fluorite-type lanthanum dihydride (Fm$\bar{3}$m)
functional: PBE
mean atomic volume: 15.1 Å3/atom
observed: volume 15.09 Å³/atom (diffraction)

InOTi$_{3}$ (Pm$\bar{3}$m)
functional: PBE
mean atomic volume: 14.9 Å3/atom

As$_{4}$MgNa$_{4}$Zn$_{3}$ (I$\bar{4}$2m)
functional: LDA
mean atomic volume: 19.7 Å3/atom

AsCrS (P2$_{1}$3)
functional: r2SCAN
mean atomic volume: 17.6 Å3/atom